Q: What does r2SCAN give for Na3BN2 (P21/c)?
A: The gap slope with pressure is 78.8 meV/GPa, the theoretical gap slope with log volume is -4.01 eV, the theoretical least direct gap slope with log volume is -4.04 eV and the hydrostatic bulk modulus is 50.9 GPa.

Q: What does r2SCAN+rVV10 give for beta-V2O5 (P21/m)?
A: The gap slope with pressure is -11.5 meV/GPa, the theoretical gap slope with log volume is 0.51 eV, the theoretical least direct gap slope with log volume is -0.05 eV and the hydrostatic bulk modulus is 44.1 GPa.
Measurements on V2O5 (Pmmn) find a bulk modulus of 50 GPa.

Task: estimate the r2SCAN+rVV10 result for CHLiO2 (C2/c).
Answer: gap slope with pressure -97.0 meV/GPa, theoretical gap slope with log volume 1.67 eV, theoretical least direct gap slope with log volume 1.27 eV and hydrostatic bulk modulus 17.2 GPa

Q: What does r2SCAN+rVV10 give for SnCdAg2Se2S2 (#42)?
A: The gap slope with pressure is 20.5 meV/GPa, the theoretical gap slope with log volume is -1.17 eV, the theoretical least direct gap slope with log volume is -1.17 eV and the hydrostatic bulk modulus is 56.8 GPa.

Task: estimate the r2SCAN result for CrAgGeS3 (#63).
Answer: gap slope with pressure -22.2 meV/GPa, theoretical gap slope with log volume 1.13 eV, theoretical least direct gap slope with log volume 0.74 eV, log moment slope with log volume 0.22 and hydrostatic bulk modulus 51.0 GPa

Task: estimate the r2SCAN+rVV10 result for W2SeS3 (#187).
Answer: gap slope with pressure -29.6 meV/GPa, theoretical gap slope with log volume 1.21 eV, theoretical least direct gap slope with log volume -1.76 eV and hydrostatic bulk modulus 40.9 GPa

Task: estimate the r2SCAN+rVV10 result for Al2CdCl8 (#7).
Answer: gap slope with pressure 77.2 meV/GPa, theoretical gap slope with log volume -1.03 eV, theoretical least direct gap slope with log volume -1.03 eV and hydrostatic bulk modulus 13.3 GPa

Task: estimate the r2SCAN+U result for Sr3Fe3NbSi2O14 (P321).
Answer: gap slope with pressure -6.8 meV/GPa, theoretical gap slope with log volume 0.65 eV, theoretical least direct gap slope with log volume 0.39 eV, log moment slope with log volume 0.08 and hydrostatic bulk modulus 96.4 GPa

Q: What does r2SCAN give for Li2C2 (#71)?
A: The gap slope with pressure is -48.4 meV/GPa, the theoretical gap slope with log volume is 2.03 eV and the hydrostatic bulk modulus is 41.9 GPa.
Measurements on it find a bulk modulus of 39 GPa (powder, synchrotron XRD in a diamond anvil cell).

Task: estimate the r2SCAN+rVV10 result for InLaSr2Te4 (#10).
Answer: gap slope with pressure -129 meV/GPa, theoretical gap slope with log volume 4.65 eV, theoretical least direct gap slope with log volume 4.05 eV and hydrostatic bulk modulus 36.2 GPa

Task: estimate the r2SCAN+rVV10 result for Bi2AsS2 (C2/m).
Answer: gap slope with pressure -54.4 meV/GPa, theoretical gap slope with log volume 2.02 eV, theoretical least direct gap slope with log volume 1.75 eV and hydrostatic bulk modulus 37.2 GPa

Task: estimate the r2SCAN+U result for CoPO4 (#33).
Answer: gap slope with pressure 68.0 meV/GPa, theoretical gap slope with log volume -1.02 eV, log moment slope with log volume -0.02 and hydrostatic bulk modulus 14.9 GPa

Task: estimate the r2SCAN result for MoY2O6 (#136).
Answer: gap slope with pressure 15.6 meV/GPa, theoretical gap slope with log volume -2.65 eV, theoretical least direct gap slope with log volume -2.65 eV and hydrostatic bulk modulus 170 GPa

Task: estimate the r2SCAN result for HfNb3P6O24 (#146).
Answer: gap slope with pressure 9.3 meV/GPa, theoretical gap slope with log volume -0.63 eV, theoretical least direct gap slope with log volume -0.41 eV and hydrostatic bulk modulus 67.4 GPa

Task: estimate the r2SCAN result for WTiTlO5F (#46).
Answer: gap slope with pressure -10.7 meV/GPa, theoretical gap slope with log volume 0.91 eV, theoretical least direct gap slope with log volume 0.04 eV and hydrostatic bulk modulus 85.2 GPa

Q: What does r2SCAN+U+rVV10 give for TiFrCl3 (#12)?
A: The gap slope with pressure is -73.0 meV/GPa, the theoretical gap slope with log volume is 1.44 eV, the theoretical least direct gap slope with log volume is 1.19 eV, the log moment slope with log volume is 0.02 and the hydrostatic bulk modulus is 19.7 GPa.

Q: What does r2SCAN give for Gd2S3 (Pnma)?
A: The gap slope with pressure is -28.8 meV/GPa, the theoretical gap slope with log volume is 2.34 eV, the theoretical least direct gap slope with log volume is 2.62 eV, the log moment slope with log volume is 0.01 and the hydrostatic bulk modulus is 81.5 GPa.

Q: What does r2SCAN give for Ir2Sr3O9 (#167)?
A: The gap slope with pressure is -13.8 meV/GPa, the theoretical gap slope with log volume is 1.25 eV, the theoretical least direct gap slope with log volume is 1.42 eV, the log moment slope with log volume is 0.27 and the hydrostatic bulk modulus is 90.2 GPa.

Q: What does r2SCAN give for BaZr(BO3)2 (R-3)?
A: The gap slope with pressure is 11.8 meV/GPa, the theoretical gap slope with log volume is -1.00 eV, the theoretical least direct gap slope with log volume is -1.00 eV and the hydrostatic bulk modulus is 84.7 GPa.

Q: What does r2SCAN give for scottyite (Cu2BaSi2O7)?
A: The gap slope with pressure is 5.5 meV/GPa, the theoretical gap slope with log volume is -0.50 eV, the theoretical least direct gap slope with log volume is -0.39 eV, the log moment slope with log volume is 0.09 and the hydrostatic bulk modulus is 90.0 GPa.

Q: What does r2SCAN give for ScAs3O9 (#9)?
A: The gap slope with pressure is 17.8 meV/GPa, the theoretical gap slope with log volume is -0.67 eV, the theoretical least direct gap slope with log volume is -0.35 eV and the hydrostatic bulk modulus is 37.5 GPa.

Task: estimate the r2SCAN result for HgWO4 (C2/c).
Answer: gap slope with pressure -38.2 meV/GPa, theoretical gap slope with log volume 2.41 eV, theoretical least direct gap slope with log volume 1.76 eV and hydrostatic bulk modulus 63.1 GPa
When it is measured, the bulk modulus is 72.7 GPa (powder, high-pressure X-ray diffraction to 16 GPa).

Q: What does r2SCAN+U give for VInF6 (#225)?
A: The gap slope with pressure is -7.7 meV/GPa, the theoretical gap slope with log volume is 0.82 eV, the theoretical least direct gap slope with log volume is 0.52 eV, the log moment slope with log volume is 0.04 and the hydrostatic bulk modulus is 105 GPa.

Task: estimate the r2SCAN result for Ba2Ta6O21Te2 (#12).
Answer: gap slope with pressure 22.2 meV/GPa, theoretical gap slope with log volume -3.13 eV, theoretical least direct gap slope with log volume -3.61 eV and hydrostatic bulk modulus 141 GPa

Q: What does r2SCAN give for Ga2Si2O7 (#14)?
A: The gap slope with pressure is 50.4 meV/GPa, the theoretical gap slope with log volume is -6.10 eV, the theoretical least direct gap slope with log volume is -5.87 eV and the hydrostatic bulk modulus is 121 GPa.

Task: estimate the r2SCAN+rVV10 result for Cu(NH3)2CO3 (#14).
Answer: gap slope with pressure 2.5 meV/GPa, theoretical gap slope with log volume -0.08 eV, theoretical least direct gap slope with log volume -0.08 eV, log moment slope with log volume 0.05 and hydrostatic bulk modulus 29.6 GPa

Task: estimate the r2SCAN+rVV10 result for RbAlP2S7 (C2).
Answer: gap slope with pressure -25.7 meV/GPa, theoretical gap slope with log volume 0.56 eV, theoretical least direct gap slope with log volume 0.56 eV and hydrostatic bulk modulus 21.6 GPa

Task: estimate the r2SCAN result for CaMgTe2O6 (#15).
Answer: gap slope with pressure -119 meV/GPa, theoretical gap slope with log volume 4.56 eV, theoretical least direct gap slope with log volume 4.71 eV and hydrostatic bulk modulus 38.3 GPa

Q: What does r2SCAN give for glaserite-type MoTl2O4 (#164)?
A: The gap slope with pressure is -187 meV/GPa, the theoretical gap slope with log volume is 5.15 eV, the theoretical least direct gap slope with log volume is 4.37 eV and the hydrostatic bulk modulus is 27.5 GPa.

Q: What does r2SCAN+rVV10 give for LaAs3S6 (#11)?
A: The gap slope with pressure is 56.2 meV/GPa, the theoretical gap slope with log volume is -1.31 eV, the theoretical least direct gap slope with log volume is -1.92 eV and the hydrostatic bulk modulus is 23.4 GPa.

Task: estimate the r2SCAN+rVV10 result for Bi3SbSe6 (#11).
Answer: gap slope with pressure 34.1 meV/GPa, theoretical gap slope with log volume -1.02 eV, theoretical least direct gap slope with log volume -0.34 eV and hydrostatic bulk modulus 30.0 GPa

Q: What does r2SCAN give for NbFeSb (F-43m)?
A: The gap slope with pressure is 0.7 meV/GPa, the theoretical gap slope with log volume is -0.13 eV, the theoretical least direct gap slope with log volume is -1.93 eV and the hydrostatic bulk modulus is 179 GPa.